DFT results

r2SCAN+rVV10 predicts that C14H9NOS [P2_1] has an EFG Vzz (O) of -15.0 ×10²¹ V/m², an asymmetry parameter of the electric field gradient at O of 0.11, an unsigned quadrupole coupling constant (QCC) of O of 9.31 MHz, a position of the highest-frequency peak in the oxygen NQR spectrum of 2.79 MHz, an EFG Vzz (N) of -8.24 ×10²¹ V/m² and an asymmetry parameter of the electric field gradient at N of 0.08.
G0W0 from HSE06 predicts that Mg3NiO4 [R-3m] (start: HSE06) has a bandgap from single-shot GW on top of HSE06 of 6.59 eV, a smallest direct QP gap between same-spin bands from one-shot GW on HSE06 of 6.59 eV, a splitting between majority- and minority-spin conduction band edges in HSE06-based G0W0 of 0.18 eV and an energy separation between spin-up and spin-down valence band maxima from one-shot GW on HSE06 of 0.10 eV.
r2SCAN+U+rVV10 shifted to the HSE06 gap gives Fe(SO4)2 [C2/m] a refractive index in the long-wavelength limit of 2.05, a high-frequency dielectric constant of 4.20, a refractive index at 589 nm of 2.60, a long-wavelength refractive-index anisotropy of 0.753, a birefringence at 589 nm of 1.740 and an E_onset (direct absorption, α = 1/μm) of 1.89 eV.
r2SCAN+rVV10 with HSE06 band edges predicts that a vacant Ag site in AgZn2InTe4 [I-42m] (growth conditions giving the lowest defect formation energy) has a defect formation energy at mid-gap of 0.04 eV.
r²SCAN predicts that CuVF5 [C2/c] (temperature: 300) has a τ_4ph⁻¹/τ_tot⁻¹ for heat-carrying modes (r2SCAN-BTE, T = 300 K) of 21.3 % and a cutoff MFP giving half of the total lattice thermal conductivity at room temperature by the BTE with the r2SCAN meta-GGA of 4.9 nm.
r2SCAN+rVV10 predicts that YNiBi(110) on top of cubic C(110) has a minimum atom–atom distance between film and substrate of 2.06 Å.
As measured, CePt (Cmcm) has a formation enthalpy of -207.6 kJ/mol (298 K, high temperature calorimetry). HSE06 predicts that CePt [Cmcm] has an E_form of -1.30 eV atom⁻¹.
r²SCAN gives MnPt5P [P4/mmm] a magnitude of the spin contribution to the manganese magnetic moment in the presence of SOC of 4.19 μ_B, a magnitude of the spin contribution to the platinum magnetic moment in the presence of SOC of 0.10 μ_B and a total spin moment M_spin with spin–orbit coupling (SOC) of 4.67 μB per formula unit.
HSE06 predicts that a substitutional Al impurity at the Hf site paired with a substitutional Al impurity at the Zr site in HfZrO4 [Pc] (atomically ordered alloy) has a binding energy Eb for (Al_Hf–Al_Zr)^{-2} from Al_Hf^{-1} + Al_Zr^{-1} (positive means attraction) of 0.19 eV.
HSE06 predicts that a substitutional Sr impurity at the Hf site in monoclinic HfO2 [P2_1/c] (remark: the host may rearrange around Sr_Hf(+1); the host may rearrange around Sr_Hf(0)) has a trap level Et − Ev (+1/0) of 0.59 eV and a trap depth Ec − Et (+1/0) of 5.10 eV.
r²SCAN gives Hf2Pd9Ga [P4/mmm] a compression modulus of 186 GPa.
AM05 gives Ge5Si2C [Cmm2] (at 4 GPa) a cell volume per atom of 18.2 Å^3/atom.
r2SCAN shifted to the HSE06 gap gives Na2RhNpSe4 [P2/m] a refractive index in the long-wavelength limit of 3.42, a high-frequency dielectric constant of 11.7, a refractive index at 589 nm of 2.57, a long-wavelength refractive-index anisotropy of 1.037, a birefringence at 589 nm of 0.936 and an E_onset (direct absorption, α = 1/μm) of 0.86 eV.
r2SCAN+rVV10 and r2SCAN gives BaAg2SnSe3S [P1] a maximum longitudinal piezoelectric stress coefficient of 0.24 C/m2, a highest longitudinal piezoelectric charge constant d of 7.7 pC/N, a highest shear-mode piezoelectric charge coefficient of 13.1 pC/N, an absolute hydrostatic piezoelectric constant dh of 2.5 pC/N, an effective g33 along the optimum direction of 70.0 mV m/N and a largest squared thickness coupling factor of 1.0 %.
r2SCAN with HSE06's shift predicts that amorphous In53Al25Sn22 oxide (remark: a learned potential made the glass) has a refractive index at 633 nm of 2.000.
r²SCAN predicts that KNa4H5 [C2/m] has a hole eff. mass (10° from c) of 2.1 mₑ, a hole effective mass along [010] of 2.6 mₑ and a m* of holes at 10° from the normal to (100) of 4.0 mₑ.
r2SCAN+rVV10 gives cubic PbTiO3(110) on top of BP(110) a work per unit area to separate the interface into two free surfaces of 1.74 J m-2, a minimum atom–atom distance between film and substrate of 1.42 Å and an interfacial dipole energy of -1.75 eV.
r²SCAN gives ScHfZr2N [P4/mmm] an EFG Vzz (Sc) of 0.97 ×10²¹ V/m², an asymmetry parameter of the electric field gradient at Sc of 0.00, an unsigned quadrupole coupling constant (QCC) of Sc of 5.16 MHz, a position of the highest-frequency peak in the scandium NQR spectrum of 1.11 MHz, an EFG Vzz (Hf) of -38.7 ×10²¹ V/m² and an asymmetry parameter of the electric field gradient at Hf of 0.00.
r²SCAN gives Ag2NiAu [P4/mmm] (at 3 GPa) an average band velocity magnitude at EF of 5.044 10⁵ m/s.
HSE06 with spin–orbit coupling gives negative charge carriers (e⁻) in β-Y2Si2O7 a (S²σ/τ)_max at T = 600 K subject to abs(S) ≥ 100 μV/K of 8.2 ×10¹⁰ W/(m K² s) and a (S²σ/τ)_max at T = 900 K subject to abs(S) ≥ 100 μV/K of 16 ×10¹⁰ W/(m K² s).
Boltzmann equation in r2SCAN gives Ca2ZrO4 [P4_122] a proportion of κL due to wave-like phonon tunnelling at room temperature (Boltzmann equation, r2SCAN) of 5.15 %, a r2SCAN anisotropy ratio (max/min) of the lattice thermal conductivity κL at room temperature of 1.11, a smallest principal value of the lattice thermal conductivity tensor at room temperature calculated with the r²SCAN functional of 8.93 W/mK, an average frequency-normalised phonon broadening at room temperature at the r2SCAN level of 1.4 % and an isotropic average of the lattice thermal conductivity tensor at room temperature (Boltzmann transport, r2SCAN meta-GGA) of 9.26 W/mK.
r²SCAN predicts that Ba2BiHfO6 [I4/m] has a theoretical band gap including spin-orbit coupling of 0.00 eV.
SOGGA gives Zr2AgAuZn2 [P-6m2] a cell volume per atom of 17.0 Å^3/atom.
When EuTiO3 (Pm-3m) is measured, the C44 is 116.3 GPa (cubic perovskite, single crystal, 288 K, resonant ultrasound spectroscopy). r2SCAN+rVV10 predicts that EuTiO3 [Pm-3m] has a C33 of 378 GPa, a C44 of 108 GPa and a C66 of 108 GPa.